boron nitride (BN) [No. 44] | a learned potential, at 300 K with vibrations, on a structure that the potential relaxed and DFT didn't | mean atomic volume at T = 300 K from a machine-learned force field with lattice vibrations: 10.62 Å3/atom; vs observed: BN (F-43m): volume 5.91 Å³/atom (diffraction)